Calculated properties

r2SCAN+rVV10 gives non-crystalline Sb–Te–Se (17 at.% Sb, 51 at.% Te and 32 at.% Se) (remark: a learned potential made the glass) a density of 5.48 g/cc. DFT-PBEsol gives In4AgNi in P4/mmm (pressure: 1.5 GPa) a V/N of 20.8 Å³ per atom. DFT (r2SCAN) gives Y4AsP2S in P2/m an Y 4d electron count per atom (filled states) of 2.0, an As 4s electron count per atom (filled states) of 1.5, an occupied As 4s band center relative to the Fermi level of -11.11 eV, an As 4p electron count per atom (filled states) of 4.0, an occupied As 4p band center relative to the Fermi level of -2.94 eV and a P 3p electron count per atom (filled states) of 4.0. r2SCAN+rVV10 predicts that Mg3Rb2SiAs4 in C222 has a Rb 4p electron count per atom (filled states) of 6.0, a VBM-referenced center of mass of the occupied Rb 4p partial DOS of -11.47 eV, a Si 3p electron count per atom (filled states) of 2.5, an As 4s electron count per atom (filled states) of 1.7, a VBM-referenced center of mass of the occupied As 4s partial DOS of -9.94 eV and an As 4p electron count per atom (filled states) of 4.5. r2SCAN+rVV10 predicts that P4/nmm BaHCl(101) on R-3m RbTbS2(10-14) has a work of separation per unit area of 0.64 J m⁻², a shortest nearest-neighbor distance across the interface of 2.30 angstrom and a dipole potential step across the interface of 0.83 eV. DFT (r2SCAN) predicts that Au5Sc in C2/m has a Re ε_r at 633 nm wavelength of -3.6 and an imaginary part of the dielectric constant at a wavelength of 633 nm of 14. DFT (r2SCAN) gives CsKNiC4N4 in C2/c a dE_g/dP of -7.6 meV/GPa, a calculated derivative of the band gap with respect to ln V of 0.11 eV, a calculated rate of change of the minimum vertical gap with the natural logarithm of volume of -0.55 eV and a bulk modulus (K) of 14.8 GPa. r2SCAN + SOC predicts that electrons in TbAgSe2 in I41md (remark: The undoped crystal's own electrons and holes change the coefficient by 10 μV/K or more up to 10¹⁸ per cm³ at 900 K, and the second set's often at heavier doping and lower temperature too. Those values hang on the gap, and on giving electrons and holes the same relaxation time. r2SCAN usually makes a gap too narrow. In the DFT code and without spin-orbit coupling, HSE06 gives these bands a gap of 1.43 eV) has a thermoelectric power at room temperature and a carrier density of 1e+18 cm⁻³ of -303 uV/K, a thermoelectric power at room temperature and a carrier density of 1e+19 cm⁻³ of -128 uV/K, a thermoelectric power at room temperature and a carrier density of 1e+20 cm⁻³ of -43 uV/K and a thermoelectric power at room temperature and a carrier density of 1e+21 cm⁻³ of -56 uV/K. hybrid DFT (HSE06) gives Co2PbKBr8 in R-3 a highest Co on-site moment magnitude within atom-centered spheres of 2.59 Bohr magnetons, a highest Pb on-site moment magnitude within atom-centered spheres of 0.11 Bohr magnetons and a highest Br on-site moment magnitude within atom-centered spheres of 0.10 Bohr magnetons. r2SCAN+rVV10 predicts that Bi2Ba4S in I4/mmm has a K/G of 2.04, a longitudinal sound velocity v_L of 3.04 km/s, a transverse sound velocity of 1.66 km/s, an average sound velocity of 1.85 km/s, a characteristic Debye temperature Θ of 156 K and a κ_ph,min of 0.28 W m-1 K-1. DFT (r2SCAN) predicts that Hg2AgBS4 in I-42m has a formation energy of -0.27 eV atom⁻¹. DFT-PBEsol predicts that chalcopyrite silver gallium selenide has a V/N of 24.3 Å³ per atom. As measured, it has a volume of 24.26 Å³/atom (diffraction). PET-OMat-S (machine-learned potential) predicts that IrBaSiO6 in P312 (+6.75% shear deformation between [0001] and [11-20]) has an E_strained − E_unstrained of 5.944 meV atom⁻¹ and a shear stress of 1.898 GPa. DFT (r2SCAN) predicts that Pd9Si2 in Pnma (at a temperature of 300 K) (remark: metallic, and in good metals electrons carry most of the heat; the lattice part leaves out scattering by electrons, so may be too high) has a lattice thermal conductivity κ_L of an individual 100 nm crystallite along the a axis of 1.4 W m-1 K-1, a phonon thermal conductivity in the b direction inside one 100 nm grain of 1.3 W m-1 K-1 and an intragrain lattice thermal conductivity along c for a grain size of 100 nm of 1.1 W m-1 K-1. DFT (r2SCAN) predicts that YAlO3 (yttrium orthoaluminate) in Pmc2_1 has an energy separation between the two highest valence bands of 0.00 eV. DFT (r2SCAN) predicts that PdSrO2 in Cmcm has a magnitude of the O quadrupole coupling constant of 6.81 MHz and a frequency of the uppermost O NQR line of 2.04 MHz.